r2SCAN+rVV10 with HSE06 band edges predicts that GdTaO4(001) with a BaTe2(101) overlayer (remark: 4f levels left out) has a hole barrier from BaTe2 into GdTaO4 of 3.81 eV and an electron barrier from GdTaO4 into BaTe2 of -0.72 eV.
r2SCAN+rVV10 gives Rb2TcBrCl5 [I4mm] an average on-site plus induced spin moment μs per Tc of 3 μ_B.
DFT-PBEsol gives scandium zinc oxide (Sc3ZnO) [Cmcm] a near-Fermi-level density of states (DOS, window half-width ≈ 0.2 eV) of 0.603 states/eV per atom.
DFT-r2SCAN predicts that intermetallic Pd4CuAu [P4/mmm] has a DOS at the Fermi level (SOC included) of 1.02 per eV per atom.
DFT-r2SCAN gives iron germanide (Fe6Ge5) [C2/m] (at 300 kelvin) a 50% thermal conductivity accumulation frequency at 100 nm grain size of 65 cm-1 and a 90% thermal conductivity accumulation frequency at 100 nm grain size of 186 cm-1.
DFT-r2SCAN gives intermetallic Mg6Au5Zn [Immm] a width of the hyperbolic frequency range of 0.00 eV and a mean imaginary dielectric constant ε₂ due to interband transitions at wavelengths of 800 to 2500 nm of 32.
DFT-r2SCAN gives zirconium nickel boride (ZrNiB4) [Pbam] a resistivity–mean free path product along the worst axis of 23.4 ×10⁻¹⁶ Ω m².
DFT-r2SCAN predicts that Sc2OSe2 [Ibam] has a mh* along c of 0.21 mₑ, a mh* (∥ b) of 0.36 mₑ and an effective hole mass parallel to a of 0.69 mₑ.
LAK gives Pd8Al [I4/mmm] a near-Fermi-level density of states (DOS, window half-width ≈ 0.4 eV) of 0.955 states/eV per atom.
DFT-r2SCAN predicts that tetragonal barium carbide has an electric field gradient (EFG) Vzz at barium nuclei of -7.37 ×10²¹ V/m², an electric field gradient asymmetry η at the barium nucleus of 0.00, a magnitude of e²qQ/h at the Ba site of 42.1 MHz, a max. NQR freq. (Ba) of 21.0 MHz, an electric field gradient (EFG) Vzz at carbon nuclei of -7.06 ×10²¹ V/m² and an electric field gradient asymmetry η at the carbon nucleus of 0.00.
DFT-r2SCAN gives CaLa2Zn4Si4 [Immm] a magnitude of e²qQ/h at the La site of 16.6 MHz and a max. NQR freq. (La) of 3.18 MHz.
r2SCAN+U gives Cs3Mo6O2(PO4)2(P2O7)4 [P-1] a C24 of 2.0 GPa, a C25 of -2.6 GPa, a C26 of 4.8 GPa, a C34 of -14.1 GPa, a C35 of -4.0 GPa and a C36 of 4.1 GPa.
DFT-r2SCAN gives scandium nickel germanide (ScNi5Ge2) [Immm] a free-carrier plasma energy without interband screening of 3.11 eV, a minimum unscreened plasma energy over polarizations of 2.91 eV, an energy of the lowest-lying plasmon of 17.37 eV, a −ε′/ε″ (633 nm) of 0.45, an absorptance averaged over the solar spectrum in the opaque limit of 39 % and a visible light transmittance of a 10 nm film of 30 %.
DFT-r2SCAN predicts that LaCu4AsP2 [P4/nmm] has a compression modulus of 111 GPa.
r2SCAN + SOC predicts that valence-band holes in MgMo2O7 (magnesium dimolybdate) [P21/c] (remark: The holes are so heavy that they may hop rather than move in bands, which the calculation assumes) has a Seebeck coefficient S at T = 600 K and doping concentration 1e+18 cm⁻³ of 836 μV/K, a Seebeck coefficient S at T = 600 K and doping concentration 1e+19 cm⁻³ of 638 μV/K, a Seebeck coefficient S at T = 600 K and doping concentration 1e+20 cm⁻³ of 440 μV/K and a Seebeck coefficient S at T = 600 K and doping concentration 1e+21 cm⁻³ of 241 μV/K.
DFT-r2SCAN gives the zirconium–potassium complex (Zr_Si–K_i) in α-quartz silica a metastable transition level ε(+1/0) measured from the VBM of 5.64 eV.
r2SCAN+rVV10 gives a Zr(0001)/BeTe(110) stack (remark: this method failed a lab check: work of separation) a W_sep of 1.91 J m⁻².
r2SCAN+rVV10 gives P3121 GeO2(01-11) on I4/mmm Ca4Bi2O(001), fit 2 a minimum distance across the interface d_min of 2.22 Å.
r2SCAN+rVV10 predicts that C4HBr2NO2 [P21/c] has a C 2p orbital occupancy per atom of 2.2, a DOS-weighted average of E − E_VBM over occupied C 2p states of -5.82 eV, a H 1s orbital occupancy per atom of 0.5, a DOS-weighted average of E − E_VBM over occupied H 1s states of -8.49 eV, an O 2p orbital occupancy per atom of 4.6 and a DOS-weighted average of E − E_VBM over occupied O 2p states of -3.75 eV.
DFT-r2SCAN predicts that PrRu4Sb12 [Im-3] (remark: metallic, and in good metals electrons carry most of the heat) has a Pugh ratio (K/G) of 1.89, a longitudinal elastic wave velocity (vl) of 4.65 km/s, a transverse elastic wave velocity vt of 2.59 km/s, an average sound velocity of 2.89 km/s, a Debye temperature θD of 298 K and a glass limit of κ_lat of 0.66 W m⁻¹ K⁻¹. Experimentally, it has a Debye temperature of 231 K (single crystal, calorimetric, T^3 term of heat capacity).
r2SCAN+U+rVV10 gives cesium vanadium bromide (Cs3V2Br9) [P63/mmc] an ab-plane hole mass of 4.7 mₑ and a mh* along c of 3.7 mₑ.
DD-RSH-CAM gives substitutional fluorine on the tellurium site in Pr2O2Te (praseodymium oxytelluride) [I4/mmm] (remark: 4f levels left out) a transition level ε(+1/0) measured from the VBM of 2.59 eV and a transition level ε(+1/0) measured down from the CBM of 0.07 eV.
DFT-PBEsol predicts that ZrW2AlC2 [P63/mmc] has a lowest ω_opt(Γ) (< 0 if imaginary) of 52.85 cm-1, a basal-plane resistivity due to electron-phonon scattering at 300 K of 55.42 μΩ-cm, a c-axis electron-phonon resistivity at 300 K of 106.7 μΩ-cm, a λ of 0.732 and an electronic mean free path ℓ at 300 K of 2.448 nm.
r2SCAN+rVV10 gives AsTeSe3 [P21/m] a C44 of 19.5 GPa, a C55 of 4.9 GPa, a C66 of 12.6 GPa, a C15 of -0.6 GPa, a C25 of 1.4 GPa and a C35 of 0.4 GPa.
HSE06 + SOC predicts that valence-band holes in orthorhombic thallium bromide has a Seebeck coefficient S at T = 300 K and doping concentration 1e+18 cm⁻³ of 448 μV/K, a Seebeck coefficient S at T = 300 K and doping concentration 1e+19 cm⁻³ of 255 μV/K, a Seebeck coefficient S at T = 300 K and doping concentration 1e+20 cm⁻³ of 94 μV/K and a Seebeck coefficient S at T = 300 K and doping concentration 1e+21 cm⁻³ of 40 μV/K.
DFT-HSE06 gives substitutional magnesium on the aluminum site in indium aluminum nitride (In2AlN3) [Cmc21] (remark: further charges may be stable) a transition level ε(0/-1) measured from the VBM of 0.47 eV and a transition level ε(0/-1) measured down from the CBM of 1.59 eV.
HSE06 + SOC gives zirconium palladium indium antimonide (Zr2Pd2InSb) [I-42d] a Seebeck coefficient along a at zero doping and T = 300 K of -364 μV/K, a Seebeck coefficient along a at zero doping and T = 600 K of -188 μV/K, a Seebeck coefficient along a at zero doping and T = 900 K of -146 μV/K, an undoped c-axis Seebeck coefficient at 300 K of -445 μV/K, an undoped c-axis Seebeck coefficient at 600 K of -324 μV/K and an undoped c-axis Seebeck coefficient at 900 K of -270 μV/K.
G0W0@r2SCAN (with r2SCAN's spin-orbit coupling added) gives GeSb2Se4 [R-3m] a calculated direct QP gap (G₀W₀+SOC) of 0.41 eV and a calculated G0W0+SOC direct–fundamental gap difference of 0.00 eV.
DFT-r2SCAN predicts that magnesium palladium boride (MgPd3B) [Pnma] has a total magnetic moment per atom of 0.0 μB/atom.
DFT-r2SCAN gives MnCu3 [P4/mmm] a ρ0λ of 11.9 10⁻¹⁶ Ω m², a ρλ along the best axis of 9.3 10⁻¹⁶ Ω m², a ρ × λ (worst-case axis) of 27.9 10⁻¹⁶ Ω m² and a majority-minus-minority spin polarisation of the current of 0.00 %.
r2SCAN+rVV10 gives thallium lanthanum actinium telluride (Tl3LaAc2Te6) [C2/m] a mean atomic volume of 39 Å³ per atom.
r2SCAN+rVV10 gives cadmium tin bromide (CdSn5Br12) [C2/m] an E above hull of 48 meV/atom, an E_coh of 2.85 eV per atom, a density of 4.66 g cm⁻³ and a formation energy per atom including spin-orbit coupling of -0.810 eV per atom.